DFT results

NaHSe (P21/m) was studied in HSE06, where its calculated smallest direct gap equals 3.506 eV. MgO (P3m1) (+3.6% shear strain between [1-100] and [11-20]) was studied in r²SCAN, where its calculated smallest direct gap equals 4.278 eV. When unstrained MgO (Fm-3m) is measured, the band gap is 7.7 eV (approximate). Within LDA, Ag2ZnO4 (I41/a) is found to have a calculated smallest direct gap of 0.839 eV. the CdMgSSe (11-20) surface (P3m1) (thickness t = 10.4 Å) was studied in HSE06, where its calculated smallest direct gap equals 3.164 eV. Within GW (G0W0 from PBEsol), the RbSbTe2 (11-20) surface (R3m) (thickness t = 4.4 Å) is found to have a calculated smallest direct gap of 3.154 eV. paraguanajuatite (bismuth triselenide) was studied in sX-LDA, where its calculated smallest direct gap equals 0.628 eV. In the lab, Bi2Se3 (R-3m) shows a band gap of 0.22 eV (rhombohedral tetradymite, 10 K, luminescence). Within HSE06, Sn3Pb4S6Se (Cm) (-2% axial strain in the [010] direction) is found to have a calculated smallest direct gap of 0.437 eV, an energy relative to the unstrained cell of 1.899 meV/atom and a uniaxial stress, positive in tension of -1.163 GPa. Within rVV10, C6H8O2 (C2/c) is found to have a calculated smallest direct gap of 2.565 eV. CdAl4P4Te (R3m) (on the lattice of CdAl4P4Se) was studied in PBE0-1/3, where its calculated smallest direct gap equals 2.978 eV. Within WC, ZnSnS2 (C2) is found to have a calculated smallest direct gap of 1.295 eV. ClF (chlorine monofluoride) (P2_1/c) (at p = 4.5 GPa) was studied in HSE06+D3, where its calculated smallest direct gap equals 3.846 eV. Bi3SbO2Se4 (Cm) was studied in HSE06, where its calculated smallest direct gap equals 1.771 eV.